{"compound": "orthorhombic yttrium fluoride", "system": "yttrium-site lanthanum, in the growth that favours it most", "method": "r2SCAN with HSE06 band edges", "energy of formation for net charge 0 with the electron chemical potential at the VBM [eV]": 0.31, "energy of formation for net charge -1 with the electron chemical potential at the VBM [eV]": 9.94}
{"compound": "TaMo", "space_group": "Cmmm", "method": "r²SCAN", "bulk modulus B_0 [GPa]": 235}
{"compound": "Sn2Ba3P4", "space_group": "P2_1/c, monoclinic", "system": "hydrogen at an interstitial site", "method": "r2SCAN+rVV10 with HSE06 band edges", "(1−/1+) thermodynamic transition level above the valence band edge [eV]": 1.10, "(1−/1+) thermodynamic transition level below the conduction band edge [eV]": 0.24}
{"compound": "RuGdC2", "space_group": "Cmcm, orthorhombic", "method": "r²SCAN", "interband part of Im ε(ω) at a photon energy of 3 eV": 12, "interband part of Im ε(ω) at a photon energy of 5 eV": 8.2}
{"compound": "FeBaF4", "space_group": "Cmc2_1, orthorhombic", "system": "(110) slab, top layer F, then Ba", "method": "r2SCAN+U", "depth of empty surface states below the conduction band minimum [eV]": 0.37, "isotropic part of the surface stress tensor (positive for tension) [N/m]": 0.1}
{"compound": "MgAl2S4", "space_group": "R-3m", "method": "HSE06+D3", "theoretical minimum vertical gap between the valence and conduction bands [eV]": 3.36, "ρ [g/cm^3]": 2.48, "formation energy with respect to competing phases [meV atom⁻¹]": 60, "experimental value": "MgAl2S4 (Pnma): optical gap 4.33 eV (at 13 K, by optical absorption, on a single crystal)"}
{"compound": "low cordierite Al4Mg2Si5O18", "system": "silicon-site boron, site 4a at 0 0 0.25", "method": "r2SCAN with HSE06 band edges", "remark": "further charges may be stable", "(1−/0) thermodynamic transition level above the valence band edge [eV]": 2.82, "(1−/0) thermodynamic transition level below the conduction band edge [eV]": 3.91}
{"compound": "YS2 (yttrium disulfide)", "space_group": "Pnma, orthorhombic", "method": "HSE06", "theoretical band gap E_g [eV]": 1.00}